{"formula": "WCr2PtC", "sg": "P4/mmm", "case": "biaxially strained by +1% in the (001) plane", "xc": "PBEsol+SOC", "DOS within ~0.4 eV of EF [states/eV per atom]": 0.923, "maximum atom-resolved spin moment [μB]": 1.373, "magnitude of the largest atomic orbital magnetic moment [μB]": 0.010}
{"formula": "Sc4InGa", "sg": "Amm2", "xc": "optB86b-vdW", "DOS within ~0.4 eV of EF [states/eV per atom]": 1.204}
{"formula": "Mo3InO9", "sg": "P6mm", "xc": "vdW-DF-cx", "DOS within ~0.4 eV of EF [states/eV per atom]": 0.330, "spin polarization near the Fermi level [%]": 6.99, "maximum atom-resolved spin moment [μB]": 0.105}
{"formula": "RuCu3Al4", "sg": "P4/mmm", "case": "neutral Cu-on-Ru antisite, 32-atom cell", "xc": "hybrid DFT (HSE06)", "DOS within ~0.4 eV of EF [states/eV per atom]": 0.229}
{"formula": "TaNbMo4P6", "sg": "P-6m2", "case": "arsenic substituting for phosphorus (next to 3 Mo and 3 Ta), 1 out of 18", "xc": "rev-vdW-DF2", "DOS within ~0.4 eV of EF [states/eV per atom]": 0.449}
{"formula": "Zr2Ti2Fe2As3", "sg": "Imm2", "xc": "r2SCAN+rVV10", "DOS within ~0.4 eV of EF [states/eV per atom]": 0.602, "spin polarization near the Fermi level [%]": -29.59, "maximum atom-resolved spin moment [μB]": 2.380}
{"formula": "LiRhGa2", "sg": "Fm-3m", "case": "palladium substituting for rhodium, 1 out of 8", "xc": "hybrid DFT (HSE06)", "DOS within ~0.4 eV of EF [states/eV per atom]": 0.298}
{"formula": "RuPt2Ni2Al5", "sg": "P4mm", "xc": "DFT (PBEsol)", "DOS within ~0.4 eV of EF [states/eV per atom]": 0.396}
{"formula": "Y3Ag", "sg": "P4/mmm", "xc": "DFT (r2SCAN)", "DOS within ~0.4 eV of EF [states/eV per atom]": 1.350, "frequency of the highest optical mode at Γ in the computed cell [cm^-1]": 150.6}
{"formula": "Sn3Ge4", "sg": "P1", "case": "manganese substituting for tin (site 2 of 6), 1 out of 12", "xc": "hybrid DFT (HSE06)", "DOS within ~0.4 eV of EF [states/eV per atom]": 0.132, "spin polarization near the Fermi level [%]": 19.70, "total spin magnetic moment of the cell [μB]": 3.948, "maximum atom-resolved spin moment [μB]": 4.306}
{"formula": "MgAgZn2Se4", "sg": "I-42m", "case": "mercury substituting for zinc, 1 out of 8", "xc": "rev-vdW-DF2", "DOS within ~0.4 eV of EF [states/eV per atom]": 0.522}
{"formula": "MnIrO4", "sg": "P2_1", "case": "keeping the MnCoO4 lattice", "xc": "rVV10", "DOS within ~0.4 eV of EF [states/eV per atom]": 0.395, "spin polarization near the Fermi level [%]": 37.81, "shear modulus (VRH average) [GPa]": 32.29, "Young's modulus E in the Hill approximation [GPa]": 88.21, "maximum atom-resolved spin moment [μB]": 2.463, "VRH Poisson's ratio": 0.366}
{"formula": "BaCa3ZnAg", "sg": "Imm2", "xc": "DFT (PBEsol)", "DOS within ~0.4 eV of EF [states/eV per atom]": 0.871, "shear modulus (VRH average) [GPa]": 13.85, "Young's modulus E in the Hill approximation [GPa]": 34.87, "frequency of the highest optical mode at Γ in the computed cell [cm^-1]": 181.3, "energy relative to the composition-weighted average of BaCa3Zn2 and BaCa3Ag2 in their P4mm forms [meV atom⁻¹]": 4.788, "VRH Poisson's ratio": 0.259}
{"formula": "In3Al5P6Sb2", "sg": "Cm", "case": "neutral antimony vacancy (next to 4 Al), 48-atom host supercell", "xc": "r2SCAN+SOC", "DOS within ~0.4 eV of EF [states/eV per atom]": 0.065}
{"formula": "Nb10Sn7", "sg": "P-31m", "case": "keeping the Nb10Pb7 lattice", "xc": "DFT (r2SCAN)", "DOS within ~0.4 eV of EF [states/eV per atom]": 0.584, "shear modulus (VRH average) [GPa]": 46.51, "Young's modulus E in the Hill approximation [GPa]": 118.8, "elastic stiffness constant C11 [GPa]": 176.4, "elastic stiffness constant C12 [GPa]": 80.04, "elastic stiffness constant C13 [GPa]": 57.04}
{"formula": "Au7In2Ga2", "sg": "C2/m", "xc": "hybrid DFT (HSE06)", "DOS within ~0.4 eV of EF [states/eV per atom]": 0.242}
{"formula": "Mn3Pt5", "sg": "P2/m", "xc": "hybrid DFT (HSE06)", "DOS within ~0.4 eV of EF [states/eV per atom]": 0.370, "maximum atom-resolved spin moment [μB]": 4.381}
{"formula": "Sr2CaNi7B2", "sg": "C2/m", "case": "platinum substituting for nickel (6-fold site), 1 out of 21", "xc": "BEEF-vdW", "DOS within ~0.4 eV of EF [states/eV per atom]": 0.373}
{"formula": "Ba2Zn4AlGaSn2", "sg": "Amm2", "xc": "hybrid DFT (HSE06)", "DOS within ~0.4 eV of EF [states/eV per atom]": 0.285, "shear modulus (VRH average) [GPa]": 31.54, "Young's modulus E in the Hill approximation [GPa]": 77.66, "frequency of the highest optical mode at Γ in the computed cell [cm^-1]": 261.8, "VRH Poisson's ratio": 0.231, "longitudinal wave speed cL in a polycrystal [km s⁻¹]": 3.893}
{"formula": "VAu4", "sg": "C2/m", "xc": "hybrid DFT (HSE06)", "DOS within ~0.4 eV of EF [states/eV per atom]": 0.227, "maximum atom-resolved spin moment [μB]": 2.504, "measured": "VAu4 (I4/m): ordered moment = 1 μB (for V, pulsed-field magnetization)"}
{"formula": "Ba6FeCoC8", "sg": "P-1", "xc": "hybrid DFT (HSE06)", "DOS within ~0.4 eV of EF [states/eV per atom]": 0.307, "spin polarization near the Fermi level [%]": -6.97, "maximum atom-resolved spin moment [μB]": 2.306}
{"formula": "BaCuZnAl", "sg": "R3m", "xc": "optB88-vdW", "DOS within ~0.4 eV of EF [states/eV per atom]": 0.562}
{"formula": "HfPd9Sn2", "sg": "P4/mmm", "case": "bismuth substituting for tin, 1 out of 4", "xc": "hybrid DFT (HSE06)", "DOS within ~0.4 eV of EF [states/eV per atom]": 0.197}
{"formula": "Pb2CdSnTe4", "sg": "P4mm", "case": "neutral Cd vacancy, 32-atom cell", "xc": "DFT (r2SCAN)", "DOS within ~0.4 eV of EF [states/eV per atom]": 0.385}
{"formula": "Fe4Co4Ni5", "sg": "I4/m", "case": "neutral Ni vacancy (next to 4 Fe and 8 Ni), 26-atom cell", "xc": "DFT (PBEsol)", "DOS within ~0.4 eV of EF [states/eV per atom]": 0.977, "spin polarization near the Fermi level [%]": -51.01, "total spin magnetic moment of the cell [μB]": 39.93, "maximum atom-resolved spin moment [μB]": 2.768}
{"formula": "Co6NiTa2Ti2", "sg": "P3m1", "xc": "r2SCAN+rVV10", "DOS within ~0.4 eV of EF [states/eV per atom]": 0.853}
{"formula": "Ta4Nb2MoWCo4", "sg": "Amm2", "xc": "AM05", "DOS within ~0.4 eV of EF [states/eV per atom]": 0.949}
{"formula": "Fe3GaSi2", "sg": "P6/mmm", "case": "-0.8% biaxial strain in the (0001) plane", "xc": "HSE03", "DOS within ~0.4 eV of EF [states/eV per atom]": 0.291, "maximum atom-resolved spin moment [μB]": 2.585, "energy difference ΔE with respect to the unstrained lattice [meV atom⁻¹]": 1.833, "average in-plane normal stress (+ tensile, − compressive) [GPa]": -2.726}
{"formula": "Ca2Cu4GeAs3", "sg": "C222", "case": "Pb substituting for As (4-fold site), 1 in 9", "xc": "vdW-DF3-opt1", "DOS within ~0.4 eV of EF [states/eV per atom]": 0.275}
{"formula": "Ba2Nb5O9", "sg": "P4/mmm", "case": "tantalum substituting for niobium (5-fold site), 1 out of 10", "xc": "DFT-LDA", "DOS within ~0.4 eV of EF [states/eV per atom]": 0.208}
{"formula": "Ti3Se4", "sg": "P63/m", "xc": "GFN1-xTB (tight binding)", "DOS within ~0.4 eV of EF [states/eV per atom]": 2.852}
{"formula": "Ti2NbCo4Ge4", "sg": "Immm", "case": "+1.5% biaxial strain in the (010) plane, other dimensions held", "xc": "DFT (PBEsol)", "DOS within ~0.4 eV of EF [states/eV per atom]": 0.789, "energy difference ΔE with respect to the unstrained lattice [meV atom⁻¹]": 8.043, "average in-plane normal stress (+ tensile, − compressive) [GPa]": 6.283}